We ran PBEsol, harmonic on OsTeSe (P2_13, cubic) (element: Te) and found that its lowest zone-centre optic phonon wavenumber calculated with PBEsol (negative when imaginary) is 105 1/cm, its highest Γ-point phonon frequency without LO-TO splitting (PBEsol) is 239 1/cm, its lowest phonon frequency at cell-doubling q-points (PBEsol, negative if imaginary) is 71 1/cm, its largest imaginary phonon frequency from PBEsol (shown as negative, 0 if none) is 0 1/cm, its upper edge of the PBEsol phonon spectrum is 246 1/cm and its mean vibrational frequency calculated with the PBEsol functional is 177 1/cm.
When CsZnAmTe3 (Cmcm, orthorhombic) is calculated with r²SCAN+rVV10, the Zn 3d projected DOS at the Fermi level (states/eV per Zn atom) is 0.006, the Am 6d projected DOS at the Fermi level (states/eV per Am atom) is 0.071, the Am 5f projected DOS at the Fermi level (states/eV per Am atom) is 1.51, the Te 5s projected DOS at the Fermi level (states/eV per Te atom) is 0.003 and the Te 5p projected DOS at the Fermi level (states/eV per Te atom) is 0.27.
We ran r2SCAN on Pr2Ru3Ge5 (P4/mnc) and found that its average volume per atom is 18.2 A^3/atom. Experiment gives it a volume of 17.77 Å³/atom (298 K, diffraction).
We ran HSE06 on In2AlAsSb2 (P1) (remark: doubtful) and found that its optical constant n at 589 nm is 4.169.
When Ba3CdRuO6 (R-3c, rhombohedral) is calculated with r2SCAN, the 300 K effective density of valence-band states NV is 3.2e+20 per cm³, the ΔE to next VB (same spin) is 0.00 eV and the energy separation between the spin-up and spin-down valence-band maxima is 0.56 eV.
We ran r²SCAN with HSE06 band edges on a F substitutional on O in spurrite (Ca5Si2O8(CO3)) (4e (0.03, 0.15, 0.62), under optimal growth conditions for forming this defect) (remark: further charges may be stable) and found that its defect formation energy of the +1 charge state for EF at the valence band edge is -1.87 eV.
When HfTi2Ga2 (P4/mbm, tetragonal) is calculated with r2SCAN, the average volume per atom is 17.2 A^3/atom.
We ran r2SCAN on the (100) surface of Ba2HgSbBi (Cmc21) (4.9 Å film) and found that its surface electron affinity (EA) is 1.52 eV.
We ran r2SCAN on La3NiWO6S3 (P6_3/m, hexagonal) and found that its mean atoms-in-molecules (AIM) basin volume for La is 18.0 Å³, its mean atoms-in-molecules (AIM) basin volume for Ni is 9.1 Å³, its mean atoms-in-molecules (AIM) basin volume for W is 9.2 Å³, its mean atoms-in-molecules (AIM) basin volume for O is 12.4 Å³ and its mean atoms-in-molecules (AIM) basin volume for S is 21.8 Å³.
When orthorhombic CaVO3 is calculated with r²SCAN+DMFT at 600 K with no U on the anions, paramagnetic (remark: as a metal, which may be false), the first plasmon energy from dynamical mean-field theory, for the best-conducting or mean polarisation is 1.47 eV.
When MgTi2Rh3 (P4/mmm, tetragonal) is calculated with r2SCAN, the bulk modulus B is 160 GPa.
We ran r2SCAN on CaLaNS (R3m) and found that its shortest La–N bond length is 2.50 Å, its shortest Ca–N bond length is 2.74 Å and its shortest Ca–S bond length is 2.78 Å.
We ran r²SCAN+rVV10 with HSE06 band edges on a Se substitutional on Cl in scandium oxychloride (Pmmn, orthorhombic) (in the growth regime where the defect forms most readily) (remark: further charges may be stable) and found that its formation energy with the Fermi level at midgap is 1.38 eV.
We ran rVV10 on a sheet of HfTe5 (Cm) (3 layers) and found that its cleaving energy is 0.39 J/m^2.
When CrPTe (P2_13, cubic) is calculated with r2SCAN, the average partial charge on chromium by Bader partitioning is 1.07 e, the average partial charge on phosphorus by Bader partitioning is -0.78 e and the average partial charge on tellurium by Bader partitioning is -0.29 e.
We ran r2SCAN on CrFeB (Pnma, orthorhombic) and found that its D(EF) is 0.46 per eV per atom.
When CoPdNi2 (P4/mmm, tetragonal) is calculated with PET-OMat-S (machine-learned potential), the Hill shear modulus is 83.02 GPa, the polycrystalline Young's modulus (Hill) is 217.2 GPa, the elastic tensor component C11 is 333.6 GPa, the elastic tensor component C12 is 84.39 GPa, the elastic tensor component C13 is 152.4 GPa and the elastic tensor component C33 is 253.9 GPa.
We ran PBEsol on HgPbS2 (P-4m2, tetragonal) (pressurized to 0.5 GPa) and found that its calculated E_gap is 0.44 eV.
When diffusion of interstitial Ti in TiGeO4 (I-4m2, tetragonal) (ion charge: 4, path: the easiest) is calculated with r²SCAN on a learned potential's paths, the migration barrier is 1.90 eV.
We ran HSE06 on silica (I-42d, tetragonal) and found that its calculated E_gap is 7.73 eV. In the lab, SiO2 (amorphous) shows a band gap of 8.9 eV (approximate).
We ran B3LYP on half-Heusler HoNiSb and found that its average volume per atom is 21.6 A^3/atom. When HoNiSb (F-43m) is measured, the volume is 20.46 Å³/atom (diffraction).
When a-Si0.89Y0.11O1.94 is calculated with r²SCAN+rVV10 (remark: a learned potential made the glass; the cells have voids), the site-averaged O Born charge is -1.68 e, the site-averaged Si Born charge is 3.22 e and the site-averaged Y Born charge is 3.44 e.
We ran r2SCAN on Ho3Pd4Ge4 (Immm) and found that its Ho 5d projected DOS at the Fermi level (states/eV per Ho atom) is 0.65, its Pd 4d projected DOS at the Fermi level (states/eV per Pd atom) is 0.42, its Ge 4s projected DOS at the Fermi level (states/eV per Ge atom) is 0.023 and its Ge 4p projected DOS at the Fermi level (states/eV per Ge atom) is 0.55.
When Ba3SrRu2O9 (P-3m1, trigonal) is calculated with r2SCAN, the √⟨u_c²⟩ of Ba at 298 K is 0.099 Å, the r.m.s. amplitude of thermal vibration of Ba transverse to the c-axis at T = 298 K is 0.088 Å, the √⟨u_c²⟩ of Sr at 298 K is 0.063 Å, the r.m.s. amplitude of thermal vibration of Sr transverse to the c-axis at T = 298 K is 0.069 Å, the √⟨u_c²⟩ of Ru at 298 K is 0.062 Å and the r.m.s. amplitude of thermal vibration of Ru transverse to the c-axis at T = 298 K is 0.057 Å.